First-principles data

## HfGeO4 (I41/amd), (100) surface, 10.0 Å film
DFT-PBEsol results
E_vac − E_VBM: 7.27 eV

## Tl2MnF5·H2O (Cmcm), (100) surface, ending in Tl over F, from the bulk band edges
r2SCAN+U+rVV10 results
E_vac − E_VBM: 6.07 eV

## CaGeSeO6(11-24) slab (P-6c2)
DFT (r2SCAN) results
E_vac − E_VBM: 7.10 eV

## Li2BaSiTe4(100) slab (I-42m), 7.5 Å film
DFT (r2SCAN) results
E_vac − E_VBM: 5.85 eV

## C20H28N4NiO14(1-10) slab (P-1), H termination above H2N (out of CH4ON), 2 C (out of C4H), C2H (out of C4H), CH2O (out of CH4ON), HO and N, from the bulk band edges
hybrid DFT (HSE06) results
E_vac − E_VBM: 5.90 eV

## molybdenite (MoS2) (P6_3/mmc), (0001)-oriented surface
r2SCAN+rVV10 results
E_vac − E_VBM: 5.70 eV
measured: MoS2 (2H monolayer, P63/mmc): surface ionisation energy 6.02 eV (monolayer, UPS)

## Rb2NbO3F, (100) film, about 10 Å thick, with Na for the outermost Rb
optB88-vdW results
E_vac − E_VBM: 5.02 eV

## CsYP2O7(010) slab (P2_1/c), O termination above O, O and O, from the bulk band edges
hybrid DFT (HSE06) results
E_vac − E_VBM: 8.22 eV